DFT results

With HSE06, we obtain for MgZnSe$_{2}$ (space group Pnma, orthorhombic) a computed least direct gap of 3.13 eV and a computed band gap with spin-orbit coupling of 3.07 eV. Calculations on Th$_{3}$P$_{2}$N$_{2}$ (space group R$\bar{3}$m, rhombohedral) with HSE06 yield a computed least direct gap of 1.81 eV, a computed band gap with spin-orbit coupling of 1.41 eV and a computed least direct gap with spin-orbit coupling of 1.66 eV. Calculations on V$_{9}$Sb$_{7}$O$_{32}$ (space group P$\bar{1}$, triclinic) with HSE06 yield a computed least direct gap of 1.53 eV. Calculations on MnRhS$_{4}$ (space group P2$_{1}$/c, monoclinic) with HSE06 yield a computed least direct gap of 0.91 eV, a computed band gap with spin-orbit coupling of 0.70 eV and a computed least direct gap with spin-orbit coupling of 0.90 eV. With r²SCAN, we obtain for Pm$_{2}$Hf$_{2}$O$_{7}$ pyrochlore (remark: 4f levels left out) a computed least direct gap of 4.33 eV, a computed band gap with spin-orbit coupling of 4.24 eV and a computed least direct gap with spin-orbit coupling of 4.24 eV. Calculations on RbTlS (space group Pnma, orthorhombic) with HSE06 yield a computed least direct gap of 2.45 eV, a computed band gap with spin-orbit coupling of 2.27 eV and a computed least direct gap with spin-orbit coupling of 2.35 eV. With HSE06, we obtain for RbCaAs (space group P4/nmm, tetragonal) a computed least direct gap of 2.32 eV and a computed band gap with spin-orbit coupling of 2.10 eV. With HSE06, we obtain for zircon-type PbThV$_{2}$O$_{8}$ (space group I$\bar{4}$m2, tetragonal) a computed least direct gap of 3.92 eV, a computed band gap with spin-orbit coupling of 3.37 eV and a computed least direct gap with spin-orbit coupling of 3.86 eV. Calculations on Cs$_{3}$Al$_{11}$O$_{18}$ (space group P2$_{1}$/m, monoclinic) with HSE06 yield a computed least direct gap of 5.07 eV. Calculations on K$_{2}$Na$_{2}$NpO$_{4}$ (space group C2/m, monoclinic) with HSE06 yield a computed least direct gap of 1.92 eV. Calculations on MgZnSi$_{2}$As$_{4}$ (space group I$\bar{4}$, tetragonal) with HSE06 yield a computed least direct gap of 1.81 eV, a density of 4.10 g/cm³ and an energy above competing phases of 12 meV/atom. Calculations on C17H13N3O (space group P-1) with HSE06 yield a computed least direct gap of 3.19 eV and a computed band gap with spin-orbit coupling of 3.15 eV. Calculations on Cs4I3Br (space group Cmmm) with HSE06 yield a computed least direct gap of 4.96 eV, a computed band gap with spin-orbit coupling of 4.66 eV and a computed least direct gap with spin-orbit coupling of 4.66 eV. Calculations on SrBeF4 (space group Cmcm) with HSE06 yield a computed least direct gap of 9.97 eV. Calculations on gallium(I) tetrachloroaluminate (space group Pnna, orthorhombic) with HSE06 yield a computed least direct gap of 5.41 eV and a computed band gap with spin-orbit coupling of 5.24 eV. With HSE06, we obtain for MnBr$_{2}$F$_{8}$ (space group P$\bar{1}$, triclinic) a computed least direct gap of 2.74 eV. Calculations on indium orthoniobate (space group C2/m, monoclinic) with r²SCAN yield a computed least direct gap of 4.29 eV. Calculations on C5H6ClN3 (space group P21/c) with HSE06 yield a computed least direct gap of 4.46 eV and a computed band gap with spin-orbit coupling of 4.27 eV. Calculations on SrSn$_{5}$Te$_{6}$ (space group C2/m, monoclinic) with r2SCAN+rVV10 yield a computed least direct gap of 0.51 eV and a computed band gap with spin-orbit coupling of 0.36 eV. With HSE06, we obtain for AgCd$_{2}$GaSe$_{4}$ (space group Cm, monoclinic) a computed least direct gap of 0.67 eV. Experimentally, AgCd2GaSe4 (Pmn21) has a band gap of 1.7 eV (293 K, optical absorption edge). Calculations on TlAg$_{2}$CaCl$_{8}$ (space group P2/m, monoclinic) with HSE06 yield a computed least direct gap of 0.57 eV and a computed band gap with spin-orbit coupling of 0.57 eV. With r2SCAN+rVV10, we obtain for AgInI$_{2}$ (space group C2/m, monoclinic) a computed least direct gap of 1.90 eV and a computed band gap with spin-orbit coupling of 1.83 eV. Calculations on K2UPu2Se6 (space group C2/m) with HSE06 yield a computed least direct gap of 1.88 eV. Calculations on orthorhombic BaCaHgP2 (space group Cmc21) with HSE06 yield a computed least direct gap of 1.18 eV, a computed band gap with spin-orbit coupling of 1.18 eV and a computed least direct gap with spin-orbit coupling of 1.18 eV. Calculations on InAlTeO$_{6}$ (space group P$\bar{3}$1c, trigonal) with HSE06 yield a computed least direct gap of 4.09 eV, a computed band gap with spin-orbit coupling of 3.95 eV and a computed least direct gap with spin-orbit coupling of 4.09 eV. With HSE06, we obtain for C$_{2}$H$_{6}$MnO$_{6}$P$_{2}$ (space group P$\bar{1}$, triclinic) a computed least direct gap of 5.86 eV. Calculations on Tl2Hg3S4 (space group C2/c) with r2SCAN+rVV10 yield a computed least direct gap of 1.98 eV. With HSE06, we obtain for C$_{15}$H$_{9}$I$_{2}$N (space group P$\bar{1}$, triclinic) a computed least direct gap of 3.55 eV, a computed band gap with spin-orbit coupling of 3.44 eV and a computed least direct gap with spin-orbit coupling of 3.44 eV. Calculations on TbZrO$_{3}$Cl (space group C2/m, monoclinic) with HSE06 (remark: 4f levels left out) yield a computed least direct gap of 6.25 eV. Calculations on LaSe$_{2}$F (space group P$\bar{1}$, triclinic) with HSE06 yield a computed least direct gap of 1.86 eV and a computed band gap with spin-orbit coupling of 1.78 eV. With r2SCAN+rVV10, we obtain for FrIn$_{3}$Cl$_{8}$ (space group P$\bar{3}$m1, trigonal) a computed least direct gap of 3.12 eV, a computed band gap with spin-orbit coupling of 2.88 eV and a computed least direct gap with spin-orbit coupling of 3.10 eV. With GW (G0W0 from r2SCAN), we obtain for lutetium scandium oxide (space group Pnma, orthorhombic) a computed least direct gap of 7.36 eV, a quasiparticle weight at valence top of 0.78, a quasiparticle weight at conduction bottom of 0.80, a computed band gap with spin-orbit coupling of 7.14 eV and a computed least direct gap with spin-orbit coupling of 7.32 eV.